DFT results

According to r²SCAN, Sc4RuPt3 (104) in P4/mmm (Sc4RuPt3 termination above Sc4RuPt3) has a work function φ of 3.9 eV.
According to r²SCAN, TbCr4Al8 (101) in I4/mmm (Al termination above Al and Cr2Al2) has a work function φ of 4.4 eV.
According to r²SCAN, rhombohedral trinickel diselenide (11-20) (2 Se termination above 2 Ni) has a work function φ of 5.3 eV.
At the r²SCAN level, Sr4YIn5 (001) in P4/mmm (Sr termination above In, Sr, In, Sr and In) shows a work function φ of 2.7 eV.
At the r²SCAN+SOC level, the (100) surface of BaBi5 in Immm (7.6 Å film) (remark: doubtful: the cell's symmetry or starting geometry may have kept it from a lower structure) shows a work function φ of 3.6 eV.
According to r²SCAN, TiTa3Nb (010) in C2/m (TiTa3Nb termination above TiTa3Nb) has a work function φ of 4.6 eV.
According to r²SCAN, CaNb2N3 (21-30) in P6_3/mcm has a work function φ of 2.8 eV.
At the r²SCAN level, ScFe6Ga6 (011) in Immm (a half layer of Fe termination above Ga) shows a work function φ of 4.2 eV.
According to r²SCAN+SOC, BaCuSi (001) in P2_13 (thickness t = 6.5 Å) has a work function φ of 2.8 eV.
According to r²SCAN, MnCu3 (110) in Pm-3m (2 Cu termination above MnCu) has a work function φ of 4.6 eV.
According to r²SCAN, the (010) surface of Ag5In2Sn2 in P-1 (10.1 Å film) has a work function φ of 4.0 eV.
At the r²SCAN+rVV10 level, the (0001) face of sulphotsumoite (Bi3Te2S) (S termination above Bi) shows a work function φ of 5.2 eV.
At the vdW-DF2 level, a (0001) film of V (about 11 Å thick) shows a work function φ of 3.5 eV.
According to r²SCAN, Sc2IrCo (110) in Fm-3m (thickness t = 11.1 Å) has a work function φ of 4.1 eV.
At the r²SCAN level, TaGeSb (100) in P4/nmm (thickness t = 9.3 Å) shows a work function φ of 4.5 eV.
According to r²SCAN, the (21-1) surface of Cu6Sn5 in C2/c has a work function φ of 4.5 eV.
At the r²SCAN level, LaMgSi2 (116) in I4_1/amd (Si termination above Si and La) shows a work function φ of 3.7 eV.
According to r²SCAN, Ca3SiO (100) in Pm-3m (a half layer of Ca2O termination above CaSi) (remark: The ionisation energy lies outside the usual range, so it may be wrong) has a work function φ of 1.7 eV.
At the r²SCAN level, Ag2CuSnSe4 (100) in I-42m (thickness t = 14.2 Å) shows a work function φ of 5.2 eV.
At the GGA-PBEsol level, the (210) face of cherepanovite (rhodium monoarsenide) shows a work function φ of 5.0 eV.
According to r²SCAN, TaWMoAl (201) in Pmmm has a work function φ of 4.5 eV.
At the GGA-PBEsol level, alpha-tungsten monoboride (100) (thickness t = 7.8 Å) shows a work function φ of 4.8 eV.
At the r²SCAN level, antiperovskite La3AlC (111) (C termination above La3Al) shows a work function φ of 2.8 eV.
At the r²SCAN level, diyttrium carbide (11-20) in P-3m1 (thickness t = 8.9 Å) shows a work function φ of 2.9 eV. In the lab, Y2C (R-3m) shows a work function of 2.9 eV (polycrystal, photoelectron spectroscopy).
According to r²SCAN, L12 lanthanum tristannide (110) (a half layer of Sn termination above LaSn) has a work function φ of 3.9 eV.
At the r²SCAN level, the (010) surface of ScHf2Sn in Cmcm shows a work function φ of 3.4 eV.
At the r²SCAN level, the (301) surface of Nb8In in I4/mmm shows a work function φ of 4.5 eV.
According to DFT-LDA, CsCl-type ScIr (110) (thickness t = 6.8 Å) has a work function φ of 4.1 eV.
According to r²SCAN, La2Sc2Sn2O (101) in I4/mmm (ScO termination above La) has a work function φ of 2.5 eV.
According to r²SCAN, the (100) surface of Ta3Mo5 in I4/mmm (4.5 Å film) has a work function φ of 4.5 eV.
According to r²SCAN, V2CAs (10-11) in P6_3/mmc (V termination above C) has a work function φ of 3.5 eV.
According to r²SCAN, a (100) film of SrAuP (about 8 Å thick (on the ordered crystal's own axes), with Ag for the outermost Au) has a work function φ of 3.3 eV.